| Compound | Space group | Case | Functional | Remark | Result | measured |
|---|---|---|---|---|---|---|
| In₃O₃N | R3̄m, No. 166 | T = 300 K | r2SCAN | - | phononic part of the thermal conductivity for heat flow along the crystallographic a axis 19 W/(m K); lattice thermal conductivity along [010] 19 W/(m K); lattice part of the thermal conductivity along c 21 W/(m K) | - |
| EuYb₂SbBr₃ | P4/mmm, No. 123 | - | r2SCAN+rVV10 | - | Eu 5d PDOS at EF (states/eV/Eu atom) 0.015; Eu 4f PDOS at EF (states/eV/Eu atom) 0.037; Yb 5d PDOS at EF (states/eV/Yb atom) 0.011; Yb 4f PDOS at EF (states/eV/Yb atom) 0.28; Sb 5s PDOS at EF (states/eV/Sb atom) 0.00; Sb 5p PDOS at EF (states/eV/Sb atom) 0.011 | - |
| Co₅FeS₈ | F4̄3m, No. 216 | T = 300 K | r2SCAN | - | cubic-to-harmonic force ratio in percent at classical thermal displacements 17; four-phonon scattering as a percentage of all scattering of heat-carrying phonons 4; wave-like tunneling share of κL in percent 1 | - |
| MgZnIn₂ | P4/mmm, No. 123 | - | r2SCAN | - | formation energy from the elements -0.02 eV/atom | - |
| SrFI | P4/nmm, No. 129 | - | evGW0@r2SCAN | - | calculated band gap 7.08 eV | - |
| MgAu₃Zn₂ | Cmmm, No. 65 | - | r2SCAN | - | Au 5d PDOS at EF (states/eV/Au atom) 0.047; Zn 3d PDOS at EF (states/eV/Zn atom) 0.004 | - |
| Zr₂VB₄ | Immm, No. 71 | under biaxial strain of -2.4% in the (001) plane | r2SCAN | - | minimum optical phonon frequency ω_min at the Γ point (imaginary modes negative) 176.2 1/cm | - |
| Eu(SH)Br | P63mc | - | r2SCAN+rVV10 | - | principal EFG component Vzz at the Br site -3.62 ×10²¹ V/m²; Br-site field-gradient asymmetry parameter 0.00; abs(CQ) for Br 27.0 MHz; max. NQR freq. (Br) 13.5 MHz | - |
| MgV₅Ru₆ | Immm, No. 71 | - | r2SCAN | - | Curie point Tc 154 K; mean-field critical temperature 179 K; Curie–Weiss temperature 170 K; magnon band width 395 meV | - |
| La2NiCoO6 | P21/c | - | r2SCAN+U | - | bulk-to-shear modulus ratio 2.32; longitudinal elastic wave velocity (vl) 6.07 km s⁻¹; shear sound velocity 3.17 km s⁻¹; average sound velocity 3.55 km s⁻¹; θ_Debye 469 K; glass limit of κ_lat 1.4 W/(m K) | - |
| YGaAl₃N₅ | Imm2, No. 44 | - | LDA | doubtful | hole effective mass (harmonic mean over directions) 1.191 m_e | - |
| P-43n Ag3PO4(100) on Pm-3m SrTiO3(100) | - | - | r2SCAN+rVV10 | - | interface separation energy 1.28 J/m^2; minimum interfacial distance 2.00 angstrom; interfacial dipole 0.289 eV | - |
| Ca₂ZnAl | P4/mmm, No. 123 | - | r2SCAN | - | width of the energy range where the principal components of Re ε differ in sign 0.00 eV; average interband contribution to Im(ε) in the 800–2500 nm range 23 | - |
| C₇H₄O₃S | P2₁/c, No. 14 | - | r2SCAN+rVV10 | - | effective hole mass along a direction tilted 13° from the c axis 1.3 m_e; hole effective mass at 13° from the a* axis 12 m_e | - |
| Heusler ZrCo₂Sn | Fm3̄m, No. 225 | - | HSEsol | - | net magnetization 0.52 μB/atom | saturation moment per atom = 0.45 μB (polycrystal, SQUID magnetometry) |
| BeCd4Te5 | Imm2 | neutral Te vacancy (next to 2 Be and 2 Cd), 30-atom cell | HSE06 | - | calculated largest energy gap near the Fermi level 1.955 eV; calculated HOMO-LUMO gap 1.955 eV | - |
| RbLiFeSe₂ | I4̄m2, No. 119 | - | r2SCAN | - | ab-plane hole mass 6.4 m_e; hole effective mass along the c axis 39 m_e | - |
| K₂SnP₂ | Ibam, No. 72 | - | r2SCAN+rVV10 | - | compression modulus 26 GPa | - |
| NaLiCa2Cl6 | R3 | 1 + 1 superlattice | HSE06 | - | ρ_calc 2.127 g/cm^3; avg. NN distance rNN 2.667 angstrom; unit-cell edge length a 6.845 angstrom; cell length c 18.63 angstrom; mean separation ⟨d⟩ between lithium and its 6 closest neighbors 2.650 angstrom; mean separation ⟨d⟩ between sodium and its 6 closest neighbors 2.818 angstrom | - |
| Cu(SO₂)₂(PF₆)₂ | Fdd2, No. 43 | - | r2SCAN | - | calculated min. direct gap 1.49 eV | - |
| Ga2SiO5 | Cmcm | - | r2SCAN | - | ρ_calc 5.104 g/cm^3; avg. NN distance rNN 1.807 angstrom; unit-cell edge length a 3.566 angstrom; length of lattice vector b 9.678 angstrom; cell length c 9.333 angstrom; ⟨d⟩ from the Si site to its 6 NNs 1.799 angstrom | - |
| RuAl₂(001) surface | I4/mmm, No. 139 | Al-terminated, with Ru beneath | r2SCAN | - | work function Φ 2.90 eV | - |
| FrCuVF₆ | Imma, No. 74 | - | r2SCAN+U | - | energy above the convex hull 0.0 meV per atom; ρ_calc 5.27 g/cm^3; formation energy with SOC -2.766 eV/atom | - |
| NbMo₄(100) surface | I4/m, No. 87 | t_film = 10.6 Å | HISS | - | calculated band gap 0.00 eV | - |
| Ba₂Cu₄InGe₃ | P4̄m2, No. 115 | - | r2SCAN | - | D(EF) 0.48 per eV per atom | - |
| CsCrSn2Br8 | P-1 | - | r2SCAN+U+rVV10 | - | mean-field critical temperature 4.6 K; Curie–Weiss temperature -4.6 K; magnon band width 0.79 meV; maximum spin-wave velocity 0.85 km s⁻¹ | - |
| Ca₂Rh₃Ga | R3̄m, No. 166 | - | r2SCAN | - | D(EF) 0.41 per eV per atom | - |
| Sr₃TbRhO₆ | R3̄c, No. 167 | - | r2SCAN | - | m*_DOS (electrons) 13 m_e; Nc at room temperature 1.1e+21 per cm³; energy separation between the two lowest conduction bands 0.00 eV; valence-band hole effective mass 4.8 m_e; hole DOS effective mass 9.0 m_e; 300 K effective density of valence-band states NV 6.8e+20 per cm³ | - |
| ZnGa2Te3S | P1 | - | r2SCAN + spin-orbit coupling | - | undoped electrical conductivity over relaxation time at 900 K 0.0017 ×10¹⁸ per Ω m s | - |
| Pb₂Cd₄SSe₅ | P3m1, No. 156 | - | r2SCAN+rVV10 | - | hole effective mass (harmonic mean over directions) 1.249 m_e | - |
| Ni₄ZnGa | C2/m, No. 12 | - | r2SCAN | - | unscreened free-carrier plasma energy ħω_p 5.26 eV; minimum unscreened ħω_p over polarizations 5.00 eV; position of the lowest plasmon resonance 16.23 eV; LSPR quality factor −ε′/ε″ (λ = 633 nm) 0.51; solar absorptivity of the opaque material 37 %; visible light transmittance of a 10 nm film 34 % | - |
| Sr₂Pd₃AgIn₄ | P4̄m2, No. 115 | - | r2SCAN | - | principal EFG component Vzz at the Sr site -0.49 ×10²¹ V/m²; Sr-site field-gradient asymmetry parameter 0.61; abs(CQ) for Sr 3.60 MHz; max. NQR freq. (Sr) 0.582 MHz; principal EFG component Vzz at the Ag site 8.44 ×10²¹ V/m²; Ag-site field-gradient asymmetry parameter 0.00 | - |